Calculated properties

We ran DD-RSH-CAM on a Pb-for-Zn substitution in ZnInGaO4 [R3m] (remark: further charges may be stable) and found that its ZPL position for hole capture by a center of charge +1 is 3.08 eV, its d_FC (hole capture, initial charge state +1) is 1.12 eV, its mean energy of the phonons coupled to hole capture by a centre of charge +1 is 66 meV, its lower bound on the HR factor for hole capture at charge +1 is 17.0, its classical barrier ΔE_b for non-radiative hole capture in the +1 charge state is 0.85 eV and its free-to-bound emission peak (radiative hole capture, initial q = +1) is 1.95 eV.

When Zr3Co2Au3 [P-62m] is calculated with r²SCAN, the λ at the reflectance dip is 550 nm and the reflectivity at the dip is 50 %.

When K2TiSi3O9 [P6_3/m] is calculated with r²SCAN, the highest lattice vibrational frequency is 1166 cm⁻¹.

When Sr2MgIr4Sn3 [P-4m2] is calculated with r²SCAN, the volume-normalized absorption cross section of a small nanosphere in water (400–700 nm) is 20 μm²/μm³ and the volume-normalized absorption cross section of a small nanosphere in water (700–1350 nm) is 5.5 μm²/μm³.

We ran r²SCAN+rVV10 on CdI2-type GeI2 [P-3m1] and found that its B/G is 1.72, its speed of longitudinal sound waves is 2.52 km s⁻¹, its S-wave velocity V_S is 1.44 km s⁻¹, its Debye sound velocity v_D is 1.60 km s⁻¹, its T_Debye is 145 K and its κ_min is 0.28 W/(m K).

When Gd2NiO4 [I4/mmm] is calculated with r²SCAN+U (remark: has imaginary modes; without LO-TO splitting), the highest-frequency Γ mode without LO–TO splitting is 764 cm⁻¹.

We ran TM on Ti6Si2BC [C2/m] ((001) biaxial strain, ε = +1%) and found that its electronic density of states near the Fermi level (within about 0.2 eV) is 0.665 states/eV per atom.

We ran r²SCAN on TlIrF6 [R-3] and found that its μ_0M is 0.19 T.

When Tl6Ge2O7 [P-3] is calculated with r²SCAN, the ρ is 7.04 g cm⁻³.

When Sr5Ca4 [I4/mmm] is calculated with r²SCAN, the calcium site moment is 0.06 μ_B.

We ran r²SCAN + spin-orbit coupling on conduction electrons in Ba2BiNbO6 [R-3] and found that its maximum S²σ/τ at 300 K is 9.6 ×10¹⁰ W/(m K² s), its maximum S²σ/τ at 600 K is 28 ×10¹⁰ W/(m K² s) and its maximum S²σ/τ at 900 K is 43 ×10¹⁰ W/(m K² s).

We ran RPBE on the (11-20) face of Ba6PdBi2 [P-62m] (remark: relaxed again to a volume 10% larger than its try's) and found that its N adsorption energy (RPBE) is -0.47 eV.

We ran GGA-PBEsol on W2MoCo2Si4 [P3m1] and found that its atomic volume is 14.6 Å^3/atom.

We ran DFT-LDA on SiH3Cl [Pmn2_1] and found that its atomic volume is 12.6 Å^3/atom.

We ran r²SCAN+U on CuMgGe2O6 [C2/c] and found that its energy above the convex hull is 36 meV/atom and its ρ is 4.96 g cm⁻³.

When MgAu6Zn5 [Cmmm] is calculated with r²SCAN, the unscreened free-carrier plasma energy ħω_p is 8.35 eV, the minimum principal-axis bare plasma energy ħω_p,min is 8.08 eV, the plasmonic figure of merit −ε′/ε″ at 633 nm is 0.82, the solar absorptance α_s (opaque) is 18 %, the fraction of daylight transmitted by a 10-nm-thick film is 22 % and the bandwidth of hyperbolic dispersion is 0.00 eV.

We ran r²SCAN+U on MnPdO4 [P2_1/c] and found that its b-axis electron effective mass is 0.78 m_e, its electron effective mass at 5° from [10−1] is 0.82 m_e and its electron effective mass at 5° from [101] is 1.8 m_e.

When a F interstitial in Ag2TiF6 [P4_2/mnm] is calculated with r²SCAN with HSE06 band edges (remark: further charges may be stable; Its formation energy is below zero at every Fermi level, so either the crystal takes up this defect in bulk, or a competing phase that would limit it isn't listed), the number of unpaired spins in charge state 0 is 1 and the number of unpaired spins in charge state -1 is 0.00.

We ran r²SCAN on Ag6InBi [P-6m2] and found that its density of electronic states at ε_F is 0.27 per eV per atom.

We ran r²SCAN on La2MgIn5 [I4/mmm] and found that its 5p orbital population per In atom (occupied states) is 1.9 and its normalized first moment of the occupied In 5p projected density of states about E_F is -2.29 eV.

We ran HSE on RbAuH [Cmmm] and found that its theoretical electronic band gap is 0.81 eV.

We ran r²SCAN on CuMo3S4 [P-1] and found that its bulk modulus is 92 GPa.

We ran Boltzmann equation in the hybrid HSE06 on BiRhTe [P213] and found that its κ_C/(κ_P + κ_C) at 300 K (phonon BTE, HSE06) is 0.62 %, its max/min LTC anisotropy at 300 K (DFT-HSE06 + BTE) is 1.00, its lattice thermal conductivity along the least conductive direction at 300 K (BTE, HSE06) is 11.78 W/(m K), its HSE06 mean relative line width of the phonon modes at 300 K from the Peierls-Boltzmann equation is 0.32 % and its average lattice thermal conductivity at 300 K (HSE06) is 11.78 W/(m K).

Measurements on Al4C3 (R-3m) find a volume of 11.42 Å³/atom (diffraction). When rhombohedral Al4C3 is calculated with HSE06+D3, the atomic volume is 11.1 Å^3/atom.

We ran r²SCAN + spin-orbit coupling on hole transport in In2Se3 [P-3m1] (remark: The undoped crystal's own electrons and holes change the coefficient by 10 μV/K or more up to 10¹⁸ per cm³ at 300 K, up to 10²⁰ at 600 K and up to 10²⁰ at 900 K, and the second set's often at heavier doping and lower temperature too. Those values, of which some even have their sign reversed, hang on the gap, and on giving electrons and holes the same relaxation time. r2SCAN usually makes a gap too narrow. HSE06 gives these bands a gap of 0.60 eV) and found that its Seebeck coefficient α for a doping density of 1e+18/cm³ at 600 K is -100 μV/K, its Seebeck coefficient α for a doping density of 1e+19/cm³ at 600 K is 58 μV/K, its Seebeck coefficient α for a doping density of 1e+20/cm³ at 600 K is 337 μV/K and its Seebeck coefficient α for a doping density of 1e+21/cm³ at 600 K is 165 μV/K.

When TlPu2O6 [P312] is calculated with r²SCAN+U, the average Bader volume per Tl atom is 17.2 Å³, the average Bader volume per Pu atom is 15.8 Å³ and the average Bader volume per O atom is 14.0 Å³.

We ran r²SCAN on CaLaPt4 [F-43m] and found that its shear modulus G is 61.1 GPa, its Young's modulus of elasticity is 162 GPa, its Poisson ratio is 0.32, its ρ is 13.7 g cm⁻³, its incompressibility K is 152 GPa and its universal anisotropic index is 0.26.

When Mg2Cu3S4Te [R3m] is calculated with MACE-MPA-0 (machine-learned potential), the formation energy from the elements is -0.47 eV per atom.

We ran r²SCAN on SrHf4(PO4)6 [R-3] and found that its elastic constant C15 is -1.9 GPa.

When the I4/mmm Gd2BiO2(001)/Fm-3m ZrO2(110) interface is calculated with r²SCAN+rVV10, the minimum atom–atom distance between film and substrate is 2.03 Å and the interface dipole potential step ΔV is 2.08 eV.

We ran r²SCAN on Al2Ti2SnSi2O13 [P312] (remark: without LO-TO splitting) and found that its highest-frequency Γ mode without LO–TO splitting is 1225 cm⁻¹.

When Lu3Ge4 [Cmcm] is calculated with r²SCAN, the elastic constant C44 is 55.6 GPa, the elastic constant C55 is 73.3 GPa and the elastic constant C66 is 61.3 GPa.